Computed values

1. IrIBr6 [C2/m]: r²SCAN+rVV10 Ir-5d N(EF) per eV per Ir atom 1.15, I-5p N(EF) per eV per I atom 0.52, Br-4p N(EF) per eV per Br atom 0.60
2. KHg2-type Al2Sr: r²SCAN free-carrier plasma frequency 2.4 eV, Fermi velocity vF (rms) 0.59 ×10⁶ m/s, spin-summed density of states at the Fermi energy 0.16 per eV per atom, λe-ph 0.14, λtr 0.14, energy below which phonons contribute 50% of the transport coupling constant λtr 22 meV
3. Y2Au2S3O [Pm]: r²SCAN (remark: doubtful: it relaxed to a cell whose proportions differ from the given one's by over 8%) average high-frequency dielectric constant 6.073, directionally averaged long-wavelength refractive index 2.464
4. orthorhombic Ca8N2Sb2TeSe [Amm2]: HSE calculated minimum direct energy gap 1.882 eV
5. tetragonal intermetallic Sc2HfZr4Ti [P4/mmm], neutral missing Zr atom (VZr), vs. pure elements, 32 atoms/cell: GGA-PBEsol formation energy 1.96 eV
6. KCaBe2(BO3)2F [P-31c]: r²SCAN bulk modulus B 110 GPa
7. trigonal gallium chromium oxide (Ga2Cr4O9) [P-3c1]: r²SCAN+U shear modulus G 118 GPa, modulus of elasticity 304 GPa, Poisson ratio (ν) 0.28, mass per unit volume 5.60 g/cm³, B 235 GPa, universal elastic anisotropy index 0.04
8. tetragonal intermetallic NbIr3Al2 [P4/mmm]: r²SCAN resistivity–mean free path product along the worst axis 13.9 ×10⁻¹⁶ Ω m²
9. hexagonal nickel gold sulfide (NiAuS2) [P63/mmc]: r²SCAN ΔHf -0.34 eV per atom
10. trigonal intermetallic Ti3MoAl2 [P-3m1]: GGA-PBEsol bulk modulus B 147 GPa
11. trigonal LiAsTeO6 [P-31c], ion: Li, by: vacancy, directions: 1: a learned potential (on structures that it relaxed and DFT didn't) Li vacancy migration barrier along the lowest-energy path (machine-learning potential) 1.05 eV
12. tetragonal sodium nitride (NaN3) [I4/mcm]: r²SCAN, Reuss's bound at 300 K r2SCAN-calculated K_Reuss at 300 K 26.0 GPa; vs measured: NaN3 (C2/m): bulk modulus 17.56 GPa (equation of state)
13. magnesium oxide (MgO), under uniaxial strain of +1.5% in the [111] direction: WC mean atomic volume 9.5 Å^3/atom; vs measured: unstrained MgO (Fm-3m): volume 9.34 Å³/atom (diffraction)
14. β-ZnP2 [P21/c]: r²SCAN r2SCAN high-frequency relative permittivity 9.08
15. tetragonal zirconium rhodium silicide (Zr4RhSi) [I422]: r²SCAN ΔHf -0.68 eV per atom
16. monoclinic C16H18N2O3 [P21]: r²SCAN + SOC valence-band spin-splitting energy 0.00 meV, spin splitting ΔCB 0.00 meV
17. Ba2CaCu3F14 [C2/c]: r²SCAN effective mass of electrons 17.00 m₀
18. rhombohedral CaSrTeSe [R3m], substitutional Li on the Sr site (LiSr): r²SCAN+rVV10 with HSE06 band edges (remark: further charges may be stable) N_unpaired (q = 0) 1, N_unpaired (q = -1) 0.00
19. orthorhombic intermetallic TiMoNi2Al4 [Pmm2]: TM near-Fermi-level density of states (DOS, window half-width ≈ 0.4 eV) 0.668 states/eV per atom
20. monoclinic intermetallic La3Co3Au [P21/m]: r²SCAN electron occupation of the 5d subshell per lanthanum atom 2.3, centroid of the occupied La 5d PDOS (EF = 0) -1.71 eV, electron occupation of the 4f subshell per lanthanum atom 0.2, centroid of the occupied La 4f PDOS (EF = 0) -1.60 eV, electron occupation of the 3d subshell per cobalt atom 7.8, centroid of the occupied Co 3d PDOS (EF = 0) -2.40 eV
21. tetragonal intermetallic TaNbIr2 [P4/mmm]: r²SCAN Ta-5d N(EF) per eV per Ta atom 0.91, Nb-4d N(EF) per eV per Nb atom 0.88, Ir-5d N(EF) per eV per Ir atom 0.38
22. rhombohedral NaAsTe2 [R-3m]: GGA-PBEsol bulk modulus B 36 GPa
23. rhombohedral intermetallic Ta4Nb3 [R-3m]: r²SCAN (remark: metallic, and in good metals electrons carry most of the heat) Wiedemann–Franz estimate of κe at T = 300 K 37 W m⁻¹ K⁻¹, ratio of bulk to shear moduli (K/G) 3.53, longitudinal sound velocity 4.47 km s⁻¹, shear-wave speed cs 2.02 km s⁻¹, Debye sound velocity vD 2.28 km s⁻¹, TD 259 K, minimum phonon thermal conductivity 0.69 W m⁻¹ K⁻¹
24. tetragonal intermetallic CrRh12Zn3 [P4/mmm]: r²SCAN average QTAIM charge of Cr 1.05 e, average QTAIM charge of Rh -0.22 e, average QTAIM charge of Zn 0.54 e